First-principles data

Ti4NbIr5 (P4/mmm) was studied in DFT-r2SCAN, where its shear modulus G equals 95.9 GPa, its E equals 255 GPa, its Poisson's ratio σ equals 0.33, its ρ equals 13.7 g/cm^3, its incompressibility K equals 250 GPa and its Ranganathan–Ostoja-Starzewski anisotropy index equals 0.31.
Within DFT-r2SCAN, HfTiCu3 (P4/nmm) is found to have a shear modulus G of 62.8 GPa, an E of 165 GPa, a Poisson's ratio σ of 0.31, a ρ of 9.50 g/cm^3, an incompressibility K of 146 GPa and a Ranganathan–Ostoja-Starzewski anisotropy index of 1.2.
Within DFT-r2SCAN, Ir2TaGa (P4/mmm) is found to have a shear modulus G of 128 GPa, an E of 333 GPa, a Poisson's ratio σ of 0.30, a ρ of 17.8 g/cm^3, an incompressibility K of 274 GPa and a Ranganathan–Ostoja-Starzewski anisotropy index of 0.13.
cinnabar-type HgSe was studied in r2SCAN+rVV10, where its shear modulus G equals 14.1 GPa, its E equals 35.8 GPa, its Poisson's ratio σ equals 0.27, its ρ equals 8.89 g/cm^3, its incompressibility K equals 25.1 GPa and its Ranganathan–Ostoja-Starzewski anisotropy index equals 2.3. Measurements on HgSe (F-43m) find a shear modulus of 14.8 GPa (isotropic average of measured elastic constants), a Poisson's ratio of 0.361 (isotropic average of measured elastic constants) and a bulk modulus of 48.3 GPa. Measurements on HgSe (tiemannite, F-43m) find a density of 8.266 g/cm³.
Within DFT-r2SCAN, Sc3Te2Se (C2/m) is found to have a shear modulus G of 37.5 GPa, an E of 95.8 GPa, a Poisson's ratio σ of 0.28, a ρ of 5.46 g/cm^3, an incompressibility K of 71.2 GPa and a Ranganathan–Ostoja-Starzewski anisotropy index of 1.3.
NbNi4Rh (F-43m) was studied in DFT-r2SCAN, where its shear modulus G equals 125 GPa, its E equals 320 GPa, its Poisson's ratio σ equals 0.28, its ρ equals 9.91 g/cm^3, its incompressibility K equals 243 GPa and its Ranganathan–Ostoja-Starzewski anisotropy index equals 0.01.
Within DFT-r2SCAN, K2NiP2 (Cmcm) is found to have a shear modulus G of 15.8 GPa, an E of 39.6 GPa, a Poisson's ratio σ of 0.26, a ρ of 2.71 g/cm^3, an incompressibility K of 26.8 GPa and a Ranganathan–Ostoja-Starzewski anisotropy index of 1.1.
Within DFT-r2SCAN, Co2PdSe4 (Fd-3m) is found to have a shear modulus G of 27.3 GPa, an E of 75.6 GPa, a Poisson's ratio σ of 0.38, a ρ of 7.05 g/cm^3, an incompressibility K of 107 GPa and a Ranganathan–Ostoja-Starzewski anisotropy index of 0.59.
Zr6IrGe2 (P-62m) was studied in DFT-r2SCAN, where its shear modulus G equals 56.2 GPa, its E equals 147 GPa, its Poisson's ratio σ equals 0.31, its ρ equals 8.06 g/cm^3, its incompressibility K equals 128 GPa and its Ranganathan–Ostoja-Starzewski anisotropy index equals 0.46.
Within DFT-r2SCAN, La3BiCu2O8 (P4mm) is found to have a shear modulus G of 57.3 GPa, an E of 151 GPa, a Poisson's ratio σ of 0.32, a ρ of 7.35 g/cm^3, an incompressibility K of 134 GPa and a Ranganathan–Ostoja-Starzewski anisotropy index of 1.0.
Sc12Co6Sb (Im-3) was studied in DFT-r2SCAN, where its shear modulus G equals 40 GPa and its E equals 103 GPa.
Ni3MoTe4 (P-43m) was studied in DFT-r2SCAN, where its shear modulus G equals 20.1 GPa, its E equals 52.5 GPa, its Poisson's ratio σ equals 0.31, its ρ equals 6.86 g/cm^3, its incompressibility K equals 45.6 GPa and its Ranganathan–Ostoja-Starzewski anisotropy index equals 0.03.
Within DFT-r2SCAN, Mo2Ni3Ge (R-3m) is found to have a shear modulus G of 130 GPa and an E of 333 GPa.
Sr2HfRuO6 (Fm-3m) was studied in DFT-r2SCAN, where its shear modulus G equals 88.9 GPa, its E equals 230 GPa, its Poisson's ratio σ equals 0.29, its ρ equals 7.05 g/cm^3, its incompressibility K equals 183 GPa and its Ranganathan–Ostoja-Starzewski anisotropy index equals 0.54.
Ba5In6 (P-6m2) was studied in DFT-r2SCAN, where its shear modulus G equals 14.0 GPa, its E equals 35.7 GPa, its Poisson's ratio σ equals 0.28, its ρ equals 5.60 g/cm^3, its incompressibility K equals 26.9 GPa and its Ranganathan–Ostoja-Starzewski anisotropy index equals 0.38.
Within r2SCAN+U, double perovskite Sr2MnMoO6 (P21/c) is found to have a shear modulus G of 63.0 GPa, an E of 164 GPa, a Poisson's ratio σ of 0.30, a ρ of 5.46 g/cm^3, an incompressibility K of 136 GPa and a Ranganathan–Ostoja-Starzewski anisotropy index of 0.12. Experiment gives Sr2MnMoO6 ((NH4)3FeF6 type, Fm-3m) a density of 5.516 g/cm³ (X-ray density).